formula  symmetry  measured  method  result
SrF3  P21/m  -  r2SCAN  G-modulus 21.4 GPa; E 57.9 GPa; Poisson coefficient 0.36; mass per unit volume 4.30 g/cm3; bulk modulus under hydrostatic loading 64.6 GPa; AU 3.3
LiPt7  Fm-3m  -  LDA  G-modulus 97 GPa; E 259 GPa
LaSnGe2  P4/mmm, #123  -  r2SCAN  G-modulus 35.4 GPa; E 90.4 GPa; Poisson coefficient 0.28; mass per unit volume 7.03 g/cm3; bulk modulus under hydrostatic loading 67.3 GPa; AU 0.31
ZnCoSnF6  P312  -  r²SCAN+U  G-modulus 22.6 GPa; E 61.7 GPa; Poisson coefficient 0.37; mass per unit volume 4.68 g/cm3; bulk modulus under hydrostatic loading 73.9 GPa; AU 1.2
chromium diboride (CrB2)  P63/mmc, #194  CrB2 (P6/mmm): shear modulus = 175 GPa (single crystal, 300 K, rectangular parallelepiped resonance), Young's modulus = 540 GPa, Poisson's ratio = 0.206 (single crystal, 300 K, rectangular parallelepiped resonance), density = 5.22 g/cm³ (pycnometry), bulk modulus = 240.2 GPa (single crystal, 300 K, rectangular parallelepiped resonance)  r2SCAN  G-modulus 252 GPa; E 583 GPa; Poisson coefficient 0.16; mass per unit volume 5.26 g/cm3; bulk modulus under hydrostatic loading 285 GPa; AU 0.02
Ca2RuH6  Fm-3m, #225  density = 3.32 g/cm³ (fluorite-type metal lattice)  r2SCAN  G-modulus 44.9 GPa; E 108 GPa; Poisson coefficient 0.20; mass per unit volume 3.35 g/cm3; bulk modulus under hydrostatic loading 61.1 GPa; AU 0.09
colquiriite-type lithium strontium hexafluoroaluminate  -  Young's modulus = 109 GPa (trigonal, 300 K), density = 3.45 g/cm³ (trigonal, 300 K)  r2SCAN  G-modulus 31.9 GPa; E 82.4 GPa; Poisson coefficient 0.29; mass per unit volume 3.43 g/cm3; bulk modulus under hydrostatic loading 65.8 GPa; AU 1.8
apatite-type Sr5(PO4)3Br  -  -  r2SCAN  G-modulus 39.7 GPa; E 101 GPa; Poisson coefficient 0.27; mass per unit volume 4.28 g/cm3; bulk modulus under hydrostatic loading 70.3 GPa; AU 0.13